First-principles data

alpha-quartz silicon(IV) oxide, -1.2% (0001) biaxial strain
functional: PBEsol
V/N: 12.6 A^3/atom
observed: unstrained SiO2 (P3221): volume 12.55 Å³/atom (diffraction)

C11b Ti2Pd, -0.75% (001) biaxial strain
functional: revPBE
V/N: 16.4 A^3/atom
observed: unstrained Ti2Pd (I4/mmm): volume 16.00 Å³/atom (diffraction)

orthorhombic BaScSnS (Cmcm)
functional: r²SCAN
V/N: 27.9 A^3/atom

rhombohedral BeAu4O6 (R-3m)
functional: PBE
V/N: 15.2 A^3/atom

MoTcCH (R3m)
functional: r²SCAN
V/N: 9.1 A^3/atom

tetragonal Ba2Hg (I4/mmm)
functional: r²SCAN
V/N: 45.7 A^3/atom
observed: volume 44.66 Å³/atom (diffraction)

tetragonal NaSH (sodium sulfhydrate) (P4mm)
functional: r2SCAN+rVV10
V/N: 21.4 A^3/atom

tetragonal Sc2CuAu (P4/mmm)
functional: PBEsol
V/N: 17.8 A^3/atom